{"compound": "titanite-type CaSi₂O₅", "space_group": "C2/c", "method": "GGA-PBEsol", "cell volume per atom [Å³/atom]": 10.1, "measured": "volume = 10.00 Å³/atom (diffraction)"}
{"compound": "orthorhombic FePdSbO₅", "space_group": "Imma", "method": "r²SCAN+U+rVV10", "cell volume per atom [Å³/atom]": 13.5}
{"compound": "hexagonal Ba₂Zn₂SnAs", "space_group": "P6̄m2", "method": "MACE-MPA-0 (machine-learned potential)", "cell volume per atom [Å³/atom]": 30.5}
{"compound": "rocksalt barium selenide", "method": "r²SCAN0", "cell volume per atom [Å³/atom]": 36.5, "measured": "volume = 35.94 Å³/atom (diffraction)"}
{"compound": "LiBaCa3B3N6", "space_group": "R-3m", "method": "PET-MAD-S 1.6 (machine-learned potential)", "cell volume per atom [Å³/atom]": 13.5}
{"compound": "orthorhombic Zr₄V₃WFe₄", "space_group": "Amm2", "method": "r²SCAN", "cell volume per atom [Å³/atom]": 16.1}
{"compound": "orthorhombic Hf₃Zr₂Ge₃", "space_group": "Cmcm", "method": "r²SCAN", "cell volume per atom [Å³/atom]": 19.3}
{"compound": "orthorhombic PdGaS₃", "space_group": "Pnnm", "method": "r²SCAN+rVV10", "cell volume per atom [Å³/atom]": 21.9}
{"compound": "orthorhombic Fe₃Pt₃Cu₂", "space_group": "Immm", "method": "r²SCAN", "cell volume per atom [Å³/atom]": 13.3}
{"compound": "rhombohedral ZnIn₂SnO₆", "space_group": "R3", "method": "r²SCAN", "cell volume per atom [Å³/atom]": 12.1}
{"compound": "monoclinic C₂H₄P₄", "space_group": "Cc", "system": "at 3 GPa", "method": "r²SCAN+D3(BJ)-ATM", "cell volume per atom [Å³/atom]": 13.3}
{"compound": "Mg3MnH7", "space_group": "P63/mmc", "method": "r²SCAN", "cell volume per atom [Å³/atom]": 8.7}